Calculated properties

Mn1 N1 P1 Th1 (space group P4/nmm, #129) by DFT-HSE06 → theoretical band gap Eg 1.5 eV
Rb2NaInSb2 (space group Ibam) by r²SCAN+rVV10 shifted to the HSE06 gap → long-wavelength index of refraction 2.80, high-frequency relative permittivity 7.82, 589 nm refractive index 3.51, long-wavelength birefringence 0.201, optical anisotropy Δn (589 nm) 0.309, direct optical absorption onset E_onset at 1 μm⁻¹ 1.71 eV
Co3 Ni2 (space group R-3m, #166) by DFT-r2SCAN → ρλ along the worst axis 10.2 ×10⁻¹⁶ Ω m², degree of transport spin polarisation 50 %
SrAgAu2Ga (space group I-4m2) by DFT-r2SCAN → optical reflectivity R at 450 nm 63 %, optical reflectivity R at 550 nm 70 %, optical reflectivity R at 633 nm 74 %, optical reflectivity R at 650 nm 74 %
Ni1 O9 P3 (space group Pccn, #56) by r²SCAN+U shifted to the HSE06 gap → refractive index for 589 nm light polarised parallel to the a-axis 2.29, index of refraction along b at a wavelength of 589 nm 2.75, refractive index nc at 589 nm 2.67
KTlCl4 (space group I41/a), holes by r²SCAN + SOC (remark: The holes are so heavy that they may hop rather than move in bands, which the calculation assumes) → S at carrier concentration 1e+18 cm⁻³ and T = 900 K 856 μV/K, S at carrier concentration 1e+19 cm⁻³ and T = 900 K 657 μV/K, S at carrier concentration 1e+20 cm⁻³ and T = 900 K 459 μV/K, S at carrier concentration 1e+21 cm⁻³ and T = 900 K 261 μV/K
P4/mmm TiAlN2(001) [rock salt (100)] on P63/mmc YCuO2(11-20) by r²SCAN+rVV10 with HSE06 band edges (remark: this method failed a lab check: a barrier's change between two metals on one substrate) → φBn 1.19 eV, φBp 2.73 eV
C11H19NO6 (space group P21) by r²SCAN+rVV10 → nearest-neighbour bond length d(H–N) 1.01 Å, nearest-neighbour bond length d(C–H) 1.08 Å, nearest-neighbour bond length d(C–O) 1.21 Å
Bi1 O4 Pd2 (space group P-1, #2) by DFT-r2SCAN → volume-normalized absorption cross section of a small nanosphere in water (400–700 nm) 10 μm²/μm³, volume-normalized absorption cross section of a small nanosphere in water (700–1350 nm) 2.9 μm²/μm³
Ca1 Eu1 Te2 (space group R-3m, #166) by r²SCAN+rVV10 → CIELAB lightness L* 54, CIELAB a* 1, CIELAB b* -8, CIELAB chroma C* 8
CrB-type VB (space group Cmcm) by r²SCAN+rVV10 → cell volume per atom 9 Å³ per atom; vs experiment: volume = 9.43 Å³/atom (diffraction)
GeAs2 (germanium diarsenide) (space group Pa-3, #205) by PET-OMAD-S (machine-learned potential) → cell volume per atom 20 Å³ per atom
Ag2 Ca2 Sn1 (space group P4/mbm, #127) by DFT-r2SCAN → cell volume per atom 25 Å³ per atom
Al2 Ni1 Pt1 (space group P4/mmm, #123) by DFT-r2SCAN → cell volume per atom 13 Å³ per atom
Cu1 In3 Pt12 (space group P4/mmm, #123) by DFT-r2SCAN → avg. Bader vol. (Pt) 17.0 Å3, avg. Bader vol. (Cu) 10.1 Å3, avg. Bader vol. (In) 12.6 Å3
Ba2Pd6ZnAs (space group C2/m) by DFT-r2SCAN → CIELAB lightness L* 76, CIELAB a* -1, CIELAB b* -1, CIELAB chroma C* 2